crystal	symmetry	theory	remark	result	experiment
zinc vanadium chloride ZnVCl4	P2/m, No. 10	HSE06	-	computed Eg (direct) 3.91 eV	-
cesium aluminum vanadium fluoride CsAlVF6	Imma, No. 74	HSE06	-	computed Eg (direct) 3.54 eV	-
rock-salt strontium oxide	-	GW (G₀W₀@r2SCAN)	-	computed Eg (direct) 5.74 eV; quasiparticle weight at the valence band maximum 0.76; quasiparticle weight at the conduction band minimum 0.85; computed fundamental gap including spin–orbit effects 5.60 eV; computed direct band gap with SOC 5.70 eV	smallest direct gap 5.79 eV (NaCl type, single crystal, 2 K, direct gap at X point), band gap 5.7 eV
barium praseodymium indium selenide Ba2PrInSe5	Cmc2_1, No. 36	HSE06	4f levels left out	computed Eg (direct) 1.90 eV	-
Ga2LiSbO6	C2/c, No. 15	r2SCAN	-	computed Eg (direct) 2.77 eV; computed fundamental gap including spin–orbit effects 2.71 eV	-
barium iron rhenium oxide Ba4FeRe2O12	C2/m, No. 12	HSE06	-	computed Eg (direct) 1.23 eV; computed fundamental gap including spin–orbit effects 1.18 eV	-
PbCdF6	P-31c	HSE06	-	computed Eg (direct) 4.30 eV; computed fundamental gap including spin–orbit effects 4.30 eV; computed direct band gap with SOC 4.30 eV	-
potassium beryllium phosphate (KBePO4)	Pna2_1, No. 33	HSE06	-	computed Eg (direct) 7.21 eV	-
Au2BaGeSe2S2	C2, No. 5	HSE06	-	computed Eg (direct) 1.42 eV; computed fundamental gap including spin–orbit effects 1.38 eV; computed direct band gap with SOC 1.38 eV	-
potassium iron neptunium nitride KFeNpN3	P-1, No. 2	HSE06	-	computed Eg (direct) 0.98 eV	-
lanthanum chromium oxide La2CrO6	C2/c, No. 15	HSE06	-	computed Eg (direct) 3.31 eV; computed fundamental gap including spin–orbit effects 3.30 eV	band gap 2.39 eV (powder, diffuse reflectance absorption edge)
scandium indium fluoride ScIn2F5	C2/c, No. 15	r2SCAN	-	computed Eg (direct) 2.71 eV	-